CoNiZn2 (#225), (110) facet, 4.0 Å film / PBEsol+DMFT / electronic specific heat coefficient: 54.80 mJ/(mol K²)
ordered Ba0.5Ca0.5Mo2O4 (#38), +3.6% uniaxial strain along [001] / PBEsol+DMFT / electronic specific heat coefficient: 6.615 mJ/(mol K²)
Co3Si (#63), (001) facet, 10.9 Å film / PBEsol+DMFT / electronic specific heat coefficient: 67.40 mJ/(mol K²)
CaTiPt2In (#119) / PBEsol+DMFT / electronic specific heat coefficient: 15.020 mJ/(mol K²)
ordered Hf0.25Zr0.75TiMnRu (#215) / PBEsol+DMFT / electronic specific heat coefficient: 12.140 mJ/(mol K²)
CoNi2Zn (#99) / PBEsol+DMFT / electronic specific heat coefficient: 50.12 mJ/(mol K²)
LaCoSnN (#129) / PBEsol+DMFT / electronic specific heat coefficient: 12.004 mJ/(mol K²)
Ni7Sn (#187) / PBEsol+DMFT / electronic specific heat coefficient: 100.48 mJ/(mol K²)
VWMo2Si8 (#35), (010) facet, 3.9 Å film / PBEsol+DMFT / electronic specific heat coefficient: 44.86 mJ/(mol K²)
InVSe2 (P-6m2), +2.25% shear strain between [0001] and [1-100] / PBEsol+DMFT / electronic specific heat coefficient: 5.872 mJ/(mol K²)
Ti2CrRh (#123) / PBEsol+DMFT / electronic specific heat coefficient: 8.784 mJ/(mol K²)
WMn2Ga (#225) / PBEsol+DMFT / electronic specific heat coefficient: 16.184 mJ/(mol K²)
Ir2PtNi (#119), -0.75% biaxial strain in the (001) plane / PBEsol+DMFT / electronic specific heat coefficient: 14.324 mJ/(mol K²)
Rh5Fe (#123), at 10 GPa / PBEsol+DMFT (remark: not the ground state) / electronic specific heat coefficient: 38.310 mJ/(mol K²)
Co2Pt2Ni3 (R3m), (11-20) surface, 3.9 Å film / PBEsol+DMFT / electronic specific heat coefficient: 259.42 mJ/(mol K²)
Co2PtNiAl2 (P4mm), (110) surface, 3.9 Å film / PBEsol+DMFT / electronic specific heat coefficient: 78.24 mJ/(mol K²)
CuAu-type NiPt / PBEsol+DMFT / electronic specific heat coefficient: 15.002 mJ/(mol K²) [experiment: Pt0.5Ni0.5 (alloy, disordered fcc, Fm-3m): Sommerfeld coefficient 12.81 mJ/(mol K²) (polycrystal, disordered, low-temperature specific heat)]
CoAl3 (#194), +2.25% uniaxial strain along [0001], other dimensions held / PBEsol+DMFT / electronic specific heat coefficient: 1.996 mJ/(mol K²)
Ta2Co3Au2 (#166), (0001) facet, 13.3 Å film / PBEsol+DMFT / electronic specific heat coefficient: 23.590 mJ/(mol K²)
LaRh3B2 (P6/mmm) / PBEsol+DMFT / electronic specific heat coefficient: 7.500 mJ/(mol K²) [experiment: Sommerfeld coefficient 11.82 mJ/(mol K²) (from the heat capacity, on a polycrystal)]
W2CoPt (#139) / PBEsol+DMFT / electronic specific heat coefficient: 9.976 mJ/(mol K²)
Hf2TaVC4 (#65) / PBEsol+DMFT / electronic specific heat coefficient: 10.352 mJ/(mol K²)
TiNb2Ge6 (C222) / PBEsol+DMFT / electronic specific heat coefficient: 5.814 mJ/(mol K²)
Pt4PdNi (#65) / PBEsol+DMFT / electronic specific heat coefficient: 26.862 mJ/(mol K²)